Q: What does r2SCAN give for Pd2ZnAl3 (P4/mmm)?
A: The volume per atom is 14.4 A^3/atom.

Task: estimate the r2SCAN result for La2Pt3InGa4 (P-4m2).
Answer: volume per atom 20.3 A^3/atom

Q: What does PBEsol give for tetragonal V4WRu (P4/mmm, #123)?
A: The volume per atom is 13.4 A^3/atom.

Task: estimate the PET-OMAD-S (machine-learned potential) result for Ca3SSe2 (Immm).
Answer: volume per atom 24.2 A^3/atom

Task: estimate the r2SCAN result for rhombohedral ScMgPd4In2 (R-3m, #166).
Answer: volume per atom 17.0 A^3/atom

Q: What does r2SCAN give for monoclinic Lu2MnFeO6 (P2_1/c, #14)?
A: The volume per atom is 10.9 A^3/atom.

Task: estimate the PBEsol result for ScPb2TaO6 (P4/mbm) (-2% uniaxial strain along [100]).
Answer: volume per atom 13.2 A^3/atom

Measurements on Ce4B2N5 (C2/m) find a volume of 14.01 Å³/atom (diffraction).
Q: What does r2SCAN give for Ce4B2N5 (C2/m)?
A: The volume per atom is 13.7 A^3/atom.

Task: estimate the r2SCAN+rVV10 result for tetragonal ordered Ga0.5Al0.5Sb (I-42d, #122).
Answer: volume per atom 28.8 A^3/atom

Q: What does r2SCAN give for rhombohedral Cr2S3 (chromium(III) sulfide) (R-3c, #167)?
A: The volume per atom is 17.1 A^3/atom.

Task: estimate the LDA result for CH4 (I-43m) (at 1.5 GPa) (remark: doubtful: the pseudopotential, basis or grid may have caused an error).
Answer: volume per atom 6.7 A^3/atom

Q: What does SevenNet-0 (machine-learned potential) give for orthorhombic HfZrCoNi (Amm2, #38)?
A: The volume per atom is 16.3 A^3/atom.